Computed values

When ordered In₀.₆Al₀.₄P (space group I-4m2) ((001) in-plane biaxial strain of +1%) is calculated with HISS, the calculated smallest direct gap is 2.364 eV. Measurements on In0.6Al0.4P (alloy, P63mc) find a band gap of 2.23 eV (nanostructure, 300 K, photoluminescence).

When RbTlS (space group R3m) is calculated with HSE12s+SOC, the calculated smallest direct gap is 2.105 eV.

We ran MS0 on 1T-hafnium(IV) sulfide (space group P-3m1) (under uniaxial strain of +3.6% in the [1-100] direction, other dimensions fixed) and found that its calculated smallest direct gap is 1.996 eV.

We ran SCAN+rVV10 on an ultrathin sheet of platinum disulphide (space group Pbca) (4 monolayers) and found that its calculated smallest direct gap is 1.733 eV.

When YRhS (space group F-43m) is calculated with DFT-HSE06, the calculated smallest direct gap is 0.301 eV.

When MgCaO₂ (space group R-3m) (keeping the MgCdO₂ lattice) is calculated with DD-RSH-CAM, the calculated smallest direct gap is 8.062 eV.

When Ca₃Al₃Sn₂SbO₁₄ (space group P321) is calculated with mTASK, the calculated smallest direct gap is 4.876 eV.

When In2Ga2AsP3 (space group P3m1) (on the lattice of In2Al2AsP3) is calculated with DFT-HSE06, the calculated smallest direct gap is 0.853 eV.

When rutile germanium(IV) oxide (space group P4₂/mnm) ((110) in-plane biaxial strain of -1.5%) is calculated with TPSSh, the calculated smallest direct gap is 3.429 eV. Experimentally, unstrained GeO2 (rutile, P42/mnm) has a band gap of 4.68 eV (10 K, optical absorption).

When LiTiRuP (space group F-43m) is calculated with AM05, the calculated smallest direct gap is 1.653 eV.

When sulfurous anhydride (space group P2₁) is calculated with DFT (LDA), the calculated smallest direct gap is 3.245 eV.

We ran TASK on Cd4ZnS5 (space group I-4m2) and found that its calculated smallest direct gap is 2.734 eV.

When Au₂SiTe₃ (space group Cmc2₁) is calculated with HSE06+D3, the calculated smallest direct gap is 2.020 eV.

When carbon dioxide (space group P4₂/mnm) (0.5 GPa) is calculated with HSE06+D3, the calculated smallest direct gap is 8.829 eV.

When CdHgZn₂S₄ (space group I-42m) (keeping the MgHgZn₂S₄ lattice) is calculated with r²SCAN+D3(BJ), the calculated smallest direct gap is 1.530 eV.

When In₃Al₂P₂Sb₃ (space group R3m) is calculated with HISS, the calculated smallest direct gap is 0.646 eV.

We ran DFT-r2SCAN on Ba₆SSe₃Te₂ (space group C2/m) and found that its calculated smallest direct gap is 2.174 eV.

We ran DFT-r2SCAN on AlB₂N₃ (space group P3m1) (uniaxially strained by +0.5% along [11-20]) and found that its calculated smallest direct gap is 4.885 eV.

We ran vdW-DF-C09 on lead(IV) fluoride (space group C2/c) and found that its calculated smallest direct gap is 0.970 eV.

When molybdenum(IV) telluride (space group P-6m2) ((0001) in-plane biaxial strain of +1%) is calculated with DFT-HSE06, the calculated smallest direct gap is 1.455 eV. When MoTe2 (P63/mmc) is measured, the smallest direct gap is 1.06 eV (roughly, as the A exciton's energy, at an unstated temperature, by spectroscopic ellipsometry, on exfoliated multilayer flakes).

When ordered Ga₀.₆₂₅Al₀.₃₇₅As (space group R3m) (uniaxially strained by -0.5% along [11-20]) is calculated with DFT-r2SCAN, the calculated smallest direct gap is 1.212 eV.

When SrAgBi (space group P63mc) is calculated with DFT-HSE06, the calculated smallest direct gap is 0.302 eV.

When La₂S₂Te (space group Immm) is calculated with DD-r²SCANH, the calculated smallest direct gap is 3.565 eV.

When Al3GaSe6 (space group Cm) (+1.5% biaxial strain in the (001) plane) is calculated with DFT-HSE06, the calculated smallest direct gap is 3.102 eV, the hole mass (harmonic mean over directions) is 0.596 m_e, the energy relative to the unstrained cell is 2.279 meV/atom and the mean in-plane stress, positive in tension is 0.928 GPa.